Computed values

In2GeTe3 [Immm, orthorhombic]
functional: r2SCAN
density: 6.53 g/cc
E_hull (compound itself excluded from the hull): 134 meV atom⁻¹
atomisation energy per atom: 2.83 eV atom⁻¹
D(EF): 0.41 per eV per atom

K2AgVS4 [Fddd, orthorhombic]
functional: r²SCAN+rVV10
calculated smallest direct gap: 1.61 eV

Ba2SrS3 [P-3m1, trigonal]
functional: optB88-vdW
average electron effective mass: 0.44 m_0

Sn3W(PO4)6 [R3, rhombohedral]
functional: r2SCAN
ΔE_hull: 5 meV atom⁻¹
atomisation energy per atom: 5.37 eV atom⁻¹
density: 3.93 g/cc
formation energy per atom including spin-orbit coupling: -2.238 eV atom⁻¹

LaCu3S3 [R-3, rhombohedral]
functional: r2SCAN
elastic constant C11: 132 GPa
elastic constant C12: 50.9 GPa
elastic constant C13: 48.7 GPa
elastic constant C33: 150 GPa
elastic constant C44: 24.2 GPa
elastic constant C14: 0.8 GPa

M-LiTa3O8, Cl substituting for O (Cl(O)), 8f site at (0.15, 0.05, 0.06), most favorable growth conditions for the defect
functional: r²SCAN with HSE06 band edges
defect formation energy E^f for a mid-gap Fermi level: -0.17 eV

KLiBa2B12Se2 [Imm2, orthorhombic]
functional: r2SCAN
average volume per atom: 14 Å³/atom

C4O2SCl4 [C2/c, monoclinic]
functional: r²SCAN+rVV10
c-axis hole mass mh,c: 2.6 m_0
hole effective mass along [010]: 7.7 m_0
mh* (⊥ bc plane): 47 m_0

HfSnS2Te2 [P-3m1, trigonal], ε_biax = +1% in the (0001) plane
functional: r²SCAN+D3(BJ)
average volume per atom: 27 Å³/atom

CuAgSn2N2O2 [Pm, monoclinic], cell parameters taken from CuAgGe2N2O2
functional: r2SCAN
lowest zone-centre optic mode frequency (negative when imaginary): -39.85 cm-1

Rh2Se3 [Pbcn]
functional: r2SCAN
E_f: -0.5 eV atom⁻¹

Ti2MnSi2 [Immm]
functional: r2SCAN
titanium electric field gradient (Vzz): -2.95 ×10²¹ V/m²
(Vxx − Vyy)/Vzz at the Ti site: 0.25
Ti quadrupolar coupling magnitude: 17.6 MHz
highest nuclear quadrupole resonance frequency of titanium: 3.75 MHz
manganese electric field gradient (Vzz): 0.68 ×10²¹ V/m²
(Vxx − Vyy)/Vzz at the Mn site: 0.74

Tl2InGaTe4 [I-42m], temperature: 600, bands: hse06, carriers: electrons, doping: 19
functional: phonons at Γ and the response to a field (r²SCAN+rVV10)
low-frequency dielectric constant used as input to AMSET: 29.8
polar phonon effective energy ħω_eff: 9 meV

K5H(CN2)2 [P4/ncc, tetragonal]
functional: r²SCAN+rVV10
calculated band gap: 4.5 eV

C8H20Br4N2Pb [P2_1/c, monoclinic]
functional: r²SCAN+rVV10
ΔE_hull: 111 meV atom⁻¹
atomisation energy per atom: 3.92 eV atom⁻¹
density: 2.71 g/cc
formation energy per atom including spin-orbit coupling: -0.287 eV atom⁻¹

AgIrS2 [R-3m, rhombohedral]
functional: evGW0 from r²SCAN
Eg^dir (evGW₀): 1.93 eV

C13H13NO2 [P21]
functional: r²SCAN+rVV10 shifted to the HSE06 gap
n∞: 1.77
optical permittivity ε_opt: 3.13
589 nm refractive index: 1.82
birefringence in the long-wavelength limit: 0.190
birefringence at a wavelength of 589 nm: 0.217
Abbe value: 20

MnOF [Imma, orthorhombic], at T = 600 K
functional: r²SCAN+U
phonon frequency below which 50% of the heat is carried: 89 cm-1
phonon frequency below which 90% of the heat is carried: 343 cm-1

BaZnAl [Cmcm, orthorhombic]
functional: r²SCAN+rVV10
E_exf: 27.0 meV/Å^2
exfoliation energy per atom: 83 meV atom⁻¹
exfoliation energy E_exf referenced to a more stable stacking sequence: 33.0 meV/Å^2
Fermi-level DOS of the isolated layer: 0.62 per eV per atom
work function of the layer: 2.39 eV

C9H7N5 [P-1, triclinic], under 3 GPa
functional: HSE06+D3
average volume per atom: 9 Å³/atom
observed: C9H7N5 (P-1) at ambient pressure: volume 10.68 Å³/atom (293 K, diffraction)

14H-lead diiodide [P3m1, trigonal], two-dimensional crystal, 3 layers thick
functional: r²SCAN+rVV10+SOC
cleavage energy: 0.2 J/m²

As4Se4Br3Cl [Cm, monoclinic]
functional: HISS
calculated Eg^dir: 1.904 eV

CsRb2CeCl6 [R3]
functional: PBEsol
average volume per atom: 38 Å³/atom

C2H10As2N2O4 [C2/c], F on O's site, site 8f at 0.16 0.5 0.52
functional: r²SCAN+rVV10 with HSE06 band edges
zero-phonon line energy E_ZPL for capture of a hole by the defect with charge 0: 2.39 eV
lattice reorganization energy λ (h⁺ capture, initial q = 0): 1.85 eV
⟨ħω⟩ (h⁺ capture, initial q = 0): 53 meV
lower-bound Huang-Rhys factor for capture of a hole by the defect with charge 0: 34.9
classical hole capture barrier from the configuration coordinate diagram (initial charge 0): 0.04 eV